1. FeAl (iron monoaluminide) in Imma, No. 74, (0 0 1) facet, 12.3 Å slab: DFT (PBEsol) theoretical energy band gap 0.00 eV; vs measured: bulk FeAl (Pm-3m): band gap = 0 eV (metallic, no gap)